crystal  symmetry  system  method  average volume per atom [Å³ per atom]  experiment
NaCl-type CsI  -  -  r²SCAN  59.1  CsI (Pm-3m): volume = 47.62 Å³/atom (diffraction)
Cd4ZnTe5  I-4m2  -  AM05  33.6  -
MgRb2F2I2  I4/mmm, no. 139  -  r²SCAN  26.8  -
B3P2As  P3m1, no. 156  -  GFN1-xTB (tight binding)  12.3  -
Cu4PdSr  P-6m2, no. 187  -0.75% biaxial strain in the (0001) plane  GGA-PBEsol  15.6  -
Al3Cu12Ge  P4/mmm, no. 123  -  r²SCAN  12.1  -
Al3AsTe2  C2/m, no. 12  -  PET-MAD-S 1.6 (machine-learned potential)  22.3  -
NpCdRa2O6  Fm-3m, no. 225  -  r2SCAN+U  16.4  -
ordered Cs0.5Rb0.5LiSe  P4mm, no. 99  -  DFT-LDA  25.6  -
VSb3Se8  R-3m, no. 166  -  r2SCAN+D3(BJ)  25.6  -
InCuTeS  Cc, no. 9  -  r2SCAN+rVV10  25.0  -
AlCu6  C2/m  -  GGA-PBEsol  11.7  -